Computed values

LaAgIn5 in P4/mmm, (111) surface
functional: PBEsol
electron work function: 3.85 eV

ordered CuGa0.5Al0.5Te2 in I-4
functional: PBEsol+U
harmonic average of the effective mass of holes over crystal directions: 0.206 m_0

Rb3As9P2 in Pbcn
functional: an optimally tuned hybrid with spin-orbit coupling
theoretical bandgap energy: 2.65 eV

PdAl4Si in R-3m
functional: PBEsol
volume: 17.4 Å^3/atom

Ba3SbP in P21/c
functional: r²SCAN
thermal expansion contribution to the band gap temperature coefficient at 300 K: 0.11 meV/K
ΔEg from zero-point lattice expansion: 6 meV
thermal expansion (TE) correction to the static-lattice bandgap at 300 K: 35 meV

MgRh2NiC in P4/mmm, Ru replacing Rh, 1 in 12
functional: HSE06
substitutional energy: 0.94 eV

MgCoMnO4 in P2/m
functional: r2SCAN+U
stiffness coefficient c11: 249 GPa
stiffness coefficient c12: 83.9 GPa
stiffness coefficient c13: 79.7 GPa
stiffness coefficient c22: 345 GPa
stiffness coefficient c23: 64.8 GPa
stiffness coefficient c33: 229 GPa

OsHCl6 in P-1
functional: r2SCAN+rVV10
energy offset ΔE to the next same-spin valence band: 0.19 eV

Ba3Pt2Zn2 in Immm
functional: r²SCAN
mean Bader effective charge QB of Ba: 1.17 e
mean Bader effective charge QB of Pt: -1.55 e
mean Bader effective charge QB of Zn: -0.21 e

Nb11Ru in Immm
functional: r²SCAN
bulk modulus: 186 GPa

trigonal Mg3Sb2, +1% uniaxial strain along [0001]
functional: r²SCAN
remark: doubtful
c-axis lattice thermal conductivity at 300 K: 1.476 W m⁻¹ K⁻¹
experiment: unstrained Mg3Sb2 (P-3m1): thermal conductivity 1.4 W/(m K) (300 K)

Sc3ZnGa3 in C2/m
functional: r²SCAN
ρ × λ (worst axis): 34.0 ×10⁻¹⁶ Ω m²
charge-current spin polarization Pj: 22 %

C11H9N3O2S in P2_1
functional: r2SCAN+rVV10
Pugh ratio (K/G): 1.90
longitudinal wave velocity: 3.76 km s⁻¹
shear-wave speed cs: 2.09 km s⁻¹
Debye velocity: 2.33 km s⁻¹
Debye temperature: 315 K
minimum lattice contribution to the thermal conductivity: 0.91 W m⁻¹ K⁻¹

Zr2FeNiIr2Al2 in P-4m2, (100) surface, ending in ZrNiIrAl over ZrFeIrAl
functional: r²SCAN
electron work function: 4.19 eV

CmTeI in Pmmn
functional: r2SCAN+rVV10 shifted to the HSE06 gap
static refractive index n(0): 2.54
high-frequency dielectric constant: 6.47
real part of the complex refractive index at 589 nm: 2.88
long-wavelength Δn: 0.249
birefringence at 589 nm: 0.474
E_onset (direct absorption, α = 1/μm): 2.56 eV

Mn2TiO6 in C2/m
functional: HSE06
theoretical electronic band gap of a single layer: 3.84 eV

NiSnGe in F-43m
functional: r²SCAN
remark: doubtful
electronic density of states near the Fermi level (within about 0.4 eV): 0.328 states/eV per atom

InGaZnO4 in P2/m, Al replacing Ga paired with F at an interstitial site, an ordered alloy
functional: PBE0
remark: Al_Ga–F_i(+1) can rearrange into a lower defect; Al_Ga–F_i can rearrange into a lower defect
(2+/+) level relative to the valence band maximum: 0.43 eV
(+/0) level relative to the valence band maximum: 0.79 eV

HfS2 in R-3m, Fe replacing Hf
functional: HSE06
(+/0) level relative to the valence band maximum: 0.08 eV
(+/0) level's depth below the conduction band minimum: 1.73 eV
(0/−) level relative to the valence band maximum: 0.21 eV
(0/−) level's depth below the conduction band minimum: 1.61 eV
(−/2−) level relative to the valence band maximum: 1.70 eV
(−/2−) level's depth below the conduction band minimum: 0.12 eV

CaNiSi in P4/nmm
functional: r²SCAN
E_f: -0.58 eV atom⁻¹

ordered Hf0.6Zr0.4Se2 in C2/m, nanosheet, 1 layer
functional: HSE06+D3
E_vac − E_CBM: 4.89 eV

CuTi2O5 in C2/c
functional: r2SCAN+U
antiferromagnetic-to-paramagnetic transition temperature: 14 K
T_ord (mean field): 51 K
Weiss temperature: -51 K
magnon bandwidth W: 26 meV
highest magnon speed: 14 km s⁻¹

Ca4MgGa2 in R-3m
functional: r²SCAN
volume-specific absorption cross-section σ_abs/V of a small sphere in H₂O (400–700 nm): 20 μm²/μm³
volume-specific absorption cross-section σ_abs/V of a small sphere in H₂O (700–1350 nm): 7.3 μm²/μm³

AlB2-type ZrB2
functional: r²SCAN
volume: 10.3 Å^3/atom
experiment: volume 10.18 Å³/atom (diffraction)

KLiHfCl6 in P-31c
functional: r2SCAN+rVV10
phonon free energy at 50 K: 29 meV/atom
phonon free energy at 100 K: 23 meV/atom
phonon free energy at 200 K: 0.0 meV/atom
phonon free energy at 298 K: -34 meV/atom
phonon free energy at 600 K: -181 meV/atom
phonon free energy at 1000 K: -435 meV/atom

Cs2PdSeTe in Cm, Br replacing Te, 1 in 7
functional: vdW-DF2
total spin moment per cell: 1.001 μ_B
maximum atom-resolved spin moment: 0.358 μ_B

KInO2 in P63/mmc
functional: SevenNet-0 (machine-learned potential)
wavenumber of the lowest-lying optical phonon at the Brillouin zone centre (negative if imaginary): 45.42 cm-1

SrCeTcN4 in P2_1/m
functional: HSE06
largest unsigned sphere-projected magnetic moment among cerium sites: 0.92 μ_B

SrSb2O4 in C2/m, electrons
functional: r2SCAN + spin-orbit coupling
thermoelectric power (TEP) at 900 K with doping of 1e+18 per cubic centimetre: -796 uV/K
thermoelectric power (TEP) at 900 K with doping of 1e+19 per cubic centimetre: -598 uV/K
thermoelectric power (TEP) at 900 K with doping of 1e+20 per cubic centimetre: -401 uV/K
thermoelectric power (TEP) at 900 K with doping of 1e+21 per cubic centimetre: -210 uV/K

ordered Ge0.125Si0.875 in R3m
functional: r²SCAN
volume: 20.4 Å^3/atom

AgAt in Fm-3m
functional: r2SCAN+rVV10
relative total energy of the zincblende (ZB) structure: 27 meV/atom

Sc4CuAg2 in I4/mmm
functional: r²SCAN
net magnetic moment μ: 0.19 μ_B/atom